First-principles data

Compound; Symmetry; Case; lab value; Theory; Remark; Cell volume per atom [A^3/atom]
tetragonal AgScGeO4; I-4, tetragonal; -; -; MACE-MPA-0 (machine-learned potential); -; 17.3
Nb2Mo5W5; P2/c; -; -; r2SCAN meta-GGA; -; 16.1
monoclinic magnesium metavanadate; C2/m, monoclinic; -3.6% uniaxial strain parallel to [100]; unstrained MgV2O6 (C2/m): volume 11.28 Å³/atom (diffraction); GGA-PBEsol; doubtful: a label or description may not fit the structure that was computed; 12.7
tetragonal HfRh4Zn2Al; P4/mmm, tetragonal; -; -; r2SCAN meta-GGA; -; 14.2